DFT results

HSE06+D3 predicts that In₂GeSiSe₂ (space group R3m, No. 160) has a theoretical VBM–CBM gap of 1.14 eV.
Experimentally, CdSe (hexagonal, P63mc) has a band gap of 1.7 eV. HSE06 predicts that CdSe (space group R3m, No. 160) has a theoretical VBM–CBM gap of 1.55 eV.
r2SCAN gives Zr₂CuAl₃ (space group R-3m, No. 166) a theoretical VBM–CBM gap of 0.00 eV.
HSE06 predicts that Y₂Bi₂O₇ (space group P2₁, No. 4) has a theoretical VBM–CBM gap of 2.36 eV.
HSE06 gives Bi₃ScTi₃O₁₂ (space group Pc, No. 7) a theoretical VBM–CBM gap of 3.82 eV.
HSE06+D3(BJ) predicts that YGaSe3 (space group R3m) (on the lattice of YInSe3) has a theoretical VBM–CBM gap of 0.82 eV.
HSE06 gives Ti2Cr (space group I4/mmm) a theoretical VBM–CBM gap of 0.00 eV.
Experiment gives Zn0.8Co0.2O (alloy, wurtzite, P63mc) a band gap of 3.17 eV (nanostructure, UV-Vis absorption). HSE06 gives Zn₄CoO₅ (space group P3m1, No. 156) a theoretical VBM–CBM gap of 1.88 eV.
In the lab, VMoO5 (P4/n) shows an optical gap of 0.9 eV (direct allowed extrapolation, lower of two edges, photoacoustic spectroscopy). HSE06 predicts that VMoO₅ (space group Pmn2₁, No. 31) has a theoretical VBM–CBM gap of 1.58 eV.
r2SCAN predicts that NiGe₄ (space group P3₁21, No. 152) (ε_biax = +2% in the (0001) plane) has a theoretical VBM–CBM gap of 0.00 eV.
HSE06 predicts that Ta₂Te (space group P4/nmm, No. 129) has a theoretical VBM–CBM gap of 0.00 eV.
HSE06 predicts that C₈H₂O₄Cl₄ (space group P2₁/c, No. 14) has a theoretical VBM–CBM gap of 4.14 eV.
r2SCAN gives Ti₃NiIr₂ZnAl₂ (space group Amm2, No. 38) a theoretical VBM–CBM gap of 0.00 eV.
HSE06 predicts that EuCd₂As₂ (space group P-3m1, No. 164) has a theoretical VBM–CBM gap of 0.47 eV.
r2SCAN gives BiPd₂F₁₁ (space group I4/mcm, No. 140) a theoretical VBM–CBM gap of 1.20 eV.
r2SCAN+U predicts that LiFe(SO₄)F (space group P-1, No. 2) has a theoretical VBM–CBM gap of 3.42 eV.
When KSmGeSe4 (P21) is measured, the band gap is 2.2 eV. GW (G0W0@r2SCAN) predicts that KSmGeSe₄ (space group P2₁, No. 4) (remark: 4f levels left out) has a theoretical VBM–CBM gap of 3.16 eV.
In experiments on ZnO (P63mc), the band gap is 3.37 eV (300 K). HSE06 predicts that body-centered tetragonal ZnO has a theoretical VBM–CBM gap of 2.53 eV.
HSE06 gives BaSr2In3 (space group P4/mmm) a theoretical VBM–CBM gap of 0.00 eV.
r2SCAN predicts that Ag₂CuAlSe₄ (space group I-4, No. 82) has a theoretical VBM–CBM gap of 0.00 eV.
Experiment gives ZnSiAs2 (I-42d) a band gap of 1.7 eV (chalcopyrite, 298 K). an optimally tuned hybrid with spin-orbit coupling predicts that chalcopyrite ZnSiAs₂ has a theoretical VBM–CBM gap of 1.79 eV.
HSE06 predicts that Al₂₃SnB₈N₃₂ (space group P1, No. 1) has a theoretical VBM–CBM gap of 1.90 eV.
HSE06 gives SrYAl₂Ga₂ (space group Imm2, No. 44) a theoretical VBM–CBM gap of 0.00 eV.
Experiment gives SbI3 (R-3) a band gap of 2.3 eV. HSE06, corrected for spin-orbit coupling predicts that rhombohedral SbI₃ (space group R-3, No. 148) has a theoretical VBM–CBM gap of 2.64 eV.